LaRhZn (Pnma, Z = 8, single crystal, single-crystal X-ray diffraction) | experimental | cell volume V 497.3 Å³, or 20.72 Å³ per atom
Ta2Si (CuAl2 type, I4/mcm, Z = 4) | experimental | cell volume V 191.1 Å³, or 15.92 Å³ per atom